Computed values

| Crystal | Symmetry | measured | Method | Result |
|---|---|---|---|---|
| LiN3 | C2/m | density 1.83 g/cm³ (monoclinic), bulk modulus 19.1 GPa (equation of state) | r2SCAN | elastic shear modulus 17.1 GPa; Young's modulus of elasticity 44.9 GPa; Poisson's ratio 0.31; mass density 1.90 g/cm³; bulk modulus of elasticity 34.8 GPa; universal anisotropy index A^U 8.6 |
| Ga2RuCoScY | Pmc2_1 | - | r2SCAN | elastic shear modulus 39 GPa; Young's modulus of elasticity 104 GPa |
| FeLiP | P4/nmm | - | r2SCAN | elastic shear modulus 44 GPa; Young's modulus of elasticity 103 GPa |
| Ca2Mg12Al7 | P-3 | - | r2SCAN | elastic shear modulus 27.2 GPa; Young's modulus of elasticity 68.2 GPa; Poisson's ratio 0.25; mass density 2.05 g/cm³; bulk modulus of elasticity 43.9 GPa; universal anisotropy index A^U 0.58 |